Q: What does DFT-r2SCAN give for LuAgS₂O₈ [No. 11]?
A: The theoretical band-gap energy is 3.65 eV.

Q: What does DFT-HSE06 give for ordered TiPdGe₀.₅Si₀.₅ [No. 160] ((0001) biaxial strain, ε = +2.4%)?
A: The theoretical band-gap energy is 0.82 eV.

Task: estimate the DFT-HSE06 result for Cd(SH)Cl [P63mc].
Answer: theoretical band-gap energy 3.68 eV

Task: estimate the DFT-HSE06 result for a (100)-oriented Al₂CuAu₇ surface [No. 139] (8.3 Å thick).
Answer: theoretical band-gap energy 0.00 eV

Q: What does DFT-r2SCAN give for AlPa₂C₂ [No. 63]?
A: The theoretical band-gap energy is 0.00 eV.

Q: What does GW (G₀W₀@r2SCAN) give for In₆PtGe₂O₉ [No. 225]?
A: The theoretical band-gap energy is 2.85 eV.

Task: estimate the r2SCAN+rVV10 result for ordered Ga₀.₅Al₀.₅Sb [No. 115].
Answer: theoretical band-gap energy 0.73 eV

Task: estimate the v2-sregTM result for scheelite-type BaWO4 [I41/a].
Answer: theoretical band-gap energy 4.93 eV

Task: estimate the HSEsol result for ZrNiLa₂O₆ [No. 148] (remark: not the ground state).
Answer: theoretical band-gap energy 4.81 eV

Task: estimate the DFT-HSE06 result for FeBa₃N₃ [No. 176].
Answer: theoretical band-gap energy 0.28 eV

Task: estimate the DFT-r2SCAN result for CsCdAsO4 [R-3].
Answer: theoretical band-gap energy 3.02 eV

Q: What does DFT-HSE06 give for InCu₃AuCo [No. 156] (constrained to the PdAuCu₃In lattice)?
A: The theoretical band-gap energy is 0.00 eV.

Task: estimate the DFT-HSE06 result for Ce₃Br₇Cl [No. 156].
Answer: theoretical band-gap energy 0.00 eV

Task: estimate the evGW0@r2SCAN result for PdTeO₃ [No. 11] (biaxially strained by +1% in the (001) plane, cell otherwise fixed).
Answer: theoretical band-gap energy 2.10 eV

Q: What does r2SCAN+SOC give for a (100)-oriented PtIrCaSi₂ surface [No. 129] (8.2 Å thick)?
A: The theoretical band-gap energy is 0.00 eV.

Q: What does DFT-HSE06 give for ThSnTe3 [P21/m]?
A: The theoretical band-gap energy is 1.05 eV.

Q: What does DFT-r2SCAN give for CuMn4GaSe8 [F-43m]?
A: The theoretical band-gap energy is 0.00 eV.

Task: estimate the DFT-HSE06 result for TaSmNaKO₅ [No. 129] (remark: 4f levels left out).
Answer: theoretical band-gap energy 5.08 eV

Task: estimate the B3LYP result for orthorhombic calcium dichloride [No. 58].
Answer: theoretical band-gap energy 7.05 eV
In the lab, it shows a band gap of 10.5 eV (single crystal, XPS and quantum yield).

Task: estimate the DFT-HSE06 result for LiSrScBr6 [P-31c].
Answer: theoretical band-gap energy 4.60 eV

Q: What does MGGAC give for Al₈Mo₃ [No. 12]?
A: The theoretical band-gap energy is 0.00 eV.

Task: estimate the DFT-HSE06 result for layered perovskite Ti₂Ca₃O₇.
Answer: theoretical band-gap energy 4.09 eV
In the lab, it shows a band gap of 3.94 eV (single crystal, 300 K, optical absorption).

Q: What does DD-r2SCANH give for SrTe [P63/mmc] (at 6 GPa)?
A: The theoretical band-gap energy is 2.81 eV.
In the lab, SrTe (Fm-3m) at ambient pressure shows a smallest direct gap of 3.6 eV (optical spectroscopy).

Q: What does DFT-HSE06 give for ZnIrBa₂O₆ [No. 225] (at 12 GPa) (remark: not the ground state)?
A: The theoretical band-gap energy is 1.46 eV.

Q: What does DFT-HSE06 give for C₈H₅NOS₂ [No. 33]?
A: The theoretical band-gap energy is 3.65 eV.

Task: estimate the DFT-r2SCAN result for Pt₅Ir₂Mn₄Li [No. 123].
Answer: theoretical band-gap energy 0.00 eV

Task: estimate the DFT-HSE06 result for BaTaH7 [P21].
Answer: theoretical band-gap energy 2.03 eV

Task: estimate the DFT-HSE06 result for Rh₂Re [No. 63] ((010) biaxial strain, ε = +1%).
Answer: theoretical band-gap energy 0.00 eV

Q: What does DFT-HSE06 give for AuIrY₂C [No. 123]?
A: The theoretical band-gap energy is 0.00 eV.

Task: estimate the DFT-HSE06 result for VAgF₅ [No. 15].
Answer: theoretical band-gap energy 2.36 eV

Task: estimate the HSE06+D3 result for CdP₄ (cadmium tetraphosphide) [No. 14].
Answer: theoretical band-gap energy 0.80 eV
As measured, CdP4 (P21/c) has a band gap of 1.15 eV (monoclinic, polycrystal, thermal gap from electrical measurements, resistivity and Hall constant).

Q: What does DFT-HSE06 give for BaPbI4 [C2/m]?
A: The theoretical band-gap energy is 3.36 eV.